Computed values

1. Y3CdO [Pm-3m]: isotropic Eliashberg theory in PBEsol superconducting critical temperature T_c from the isotropic Eliashberg equations 0.0 K
2. NaInPb6 [P-6m2]: isotropic Eliashberg theory in PBEsol superconducting critical temperature T_c from the isotropic Eliashberg equations 3.8 K
3. Li2SrAl [Fm-3m]: isotropic Eliashberg theory in PBEsol superconducting critical temperature T_c from the isotropic Eliashberg equations 3.2 K
4. Y5GaAl2Si7 [P-6m2]: isotropic Eliashberg theory in PBEsol superconducting critical temperature T_c from the isotropic Eliashberg equations 3.0 K
5. CaIrIn5 [P4/mmm]: isotropic Eliashberg theory in PBEsol superconducting critical temperature T_c from the isotropic Eliashberg equations 0.0 K
6. CaInSn2 [P4/mmm]: isotropic Eliashberg theory in PBEsol superconducting critical temperature T_c from the isotropic Eliashberg equations 3.0 K
7. MgGa2 [P6_3/mmc]: isotropic Eliashberg theory in PBEsol superconducting critical temperature T_c from the isotropic Eliashberg equations 0.9 K
8. Heusler ScAu2Al: isotropic Eliashberg theory in PBEsol superconducting critical temperature T_c from the isotropic Eliashberg equations 4.4 K; vs experimental value: superconducting temperature 4.95 K (from the heat capacity, on a polycrystal)
9. TaIrZn [Cmcm]: isotropic Eliashberg theory in PBEsol superconducting critical temperature T_c from the isotropic Eliashberg equations 3.4 K
10. LuRu2Ge2 [I4/mmm]: isotropic Eliashberg theory in PBEsol superconducting critical temperature T_c from the isotropic Eliashberg equations 0.0 K
11. LiC [Cmcm]: isotropic Eliashberg theory in PBEsol superconducting critical temperature T_c from the isotropic Eliashberg equations 8.3 K
12. ScMo2B6 [R-3m]: isotropic Eliashberg theory in PBEsol superconducting critical temperature T_c from the isotropic Eliashberg equations 8.9 K
13. NaB6 [Pm-3m]: isotropic Eliashberg theory in PBEsol superconducting critical temperature T_c from the isotropic Eliashberg equations 0.0 K
14. LaTh2Sb3 [P-3m1]: isotropic Eliashberg theory in PBEsol superconducting critical temperature T_c from the isotropic Eliashberg equations 0.0 K
15. Li2PdH3 [Immm]: isotropic Eliashberg theory in PBEsol superconducting critical temperature T_c from the isotropic Eliashberg equations 11.3 K
16. PdAu3 [I4/mmm]: isotropic Eliashberg theory in PBEsol superconducting critical temperature T_c from the isotropic Eliashberg equations 0.0 K